Calculated properties

| Crystal | Symmetry | Method | Equilibrium volume at 300 K [Å3/atom] | ρ(300 K) [g/cm^3] | Bulk modulus without zero-point or thermal effects [GPa] | Bulk modulus B at 0 K [GPa] | Bulk modulus B at 300 K [GPa] | Isobaric heat capacity at 300 K [J/(mol K)] | measured |
|---|---|---|---|---|---|---|---|---|---|
| cubic Al4SbAs3 | P-43m | r²SCAN+rVV10 | 24.41 | 3.86 | 71 | 70 | 70 | 177.6 | - |
| HfMoSi | Pnma | r²SCAN | 16.56 | 10.11 | 196 | 194 | 191 | 68.1 | - |
| tetragonal Bi2OS2 | P4/nmm | r²SCAN+rVV10 | 22.01 | 7.51 | 68 | 66 | 63 | 117.5 | - |
| α-NbO2 | I41/a | r²SCAN | 11.82 | 5.85 | 237 | 232 | 232 | 57.6 | volume 11.59 Å³/atom (diffraction), density 5.9 g/cm³ (single crystal, 293 K), bulk modulus 235 GPa, heat capacity 57.5 J/(mol K) (298 K) |
| cubic Ni3Ga7 | Im-3m | r²SCAN | 14.83 | 7.44 | 117 | 115 | 111 | 244 | - |
| spinel CdIn2S4 | - | r²SCAN | 23.46 | 4.75 | 74 | 72 | 71 | 162.4 | volume 22.48 Å³/atom (diffraction), density 5 g/cm³, bulk modulus 78 GPa (powder, high-pressure X-ray diffraction), heat capacity 166.8 J/(mol K) (300 K) |